Computed values

With r2SCAN with HSE06 band edges, we obtain for Zr on Lu's site in Ba3Lu4O9 in R32 (site 6c at 0 0 0.28, in the growth that favours it most) (remark: The perfect crystal gains by a distortion that a defect or a carrier set off in another calculation, so it is probably unstable at 0 K, and these numbers are for the undistorted form) a formation energy at the VBM for charge state +1 of -3.51 eV and a formation energy at the VBM for charge state 0 of 0.69 eV.
Calculations on Ba2CuO2Cl in R-3m with r²SCAN yield a theoretical energy band gap of 2.59 eV.
Calculations on TiN(100) covered by Ni$_{3}$Sn$_{4}$(001), coincidence cell 2 with r2SCAN+rVV10 yield a work of separation (WoS) of 1.67 J m⁻², a closest atomic contact across the interface of 1.93 Å and a V$_{CPD}$ of 1.53 eV.
With GFN1-xTB (tight binding), we obtain for hexagonal diamond elemental tin in P6$_{3}$/mmc ((0001) in-plane biaxial strain of -1.5%) a volume per atom of 33.9 Å³ per atom. When unstrained Sn (I41/amd) is measured, the volume is 27.06 Å³/atom (298 K, diffraction).
Calculations on Hg$_{3}$CdO$_{4}$ in Pm (+2% biaxial strain parallel to (010), zero out-of-plane strain) with HSE06+D3(BJ) yield a minimum optical phonon frequency ω$_{min}$ at the Γ point (imaginary modes negative) of -39.24 cm⁻¹.
Calculations on InZn$_{5}$Ca$_{2}$ in Cmcm with r²SCAN yield a product of resistivity and electron mean free path along the least favourable axis of 27.0 ×10⁻¹⁶ Ω m².
Calculations on the (105) surface plane of α-tungsten monoboride in I4$_{1}$/amd with r²SCAN yield an electron work function of 4.96 eV.
With r²SCAN, we obtain for In$_{2}$ZnPd$_{8}$ in C2/m an ε$_{2}$^inter(3 eV) of 10 and an ε$_{2}$^inter(5 eV) of 5.7.
With r²SCAN, we obtain for In2Te in P-3m1 a room-temperature resistivity of 33.0 μΩ-cm.
With r²SCAN, we obtain for La2Cu2Ga in Immm a bulk modulus of 64 GPa.
With GGA-PBEsol, we obtain for LuRhF6 in R-3 (remark: doubtful) a lattice parameter a of 5.401 Å.
With PBEsol+DMFT at 600 K with a fixed double counting, paramagnetic, we obtain for GaMn$_{2}$ in I4/mmm a theoretical paramagnetic-phase band gap from dynamical mean-field theory of 0.0 eV, a largest instantaneous local magnetic moment along one axis from DMFT of 3.47 Bohr magnetons and a long-time local moment from DMFT of 3.25 Bohr magnetons. As measured, GaMn2 (tetragonal DO22, I4/mmm) has a band gap of 0 eV (a metal, no gap).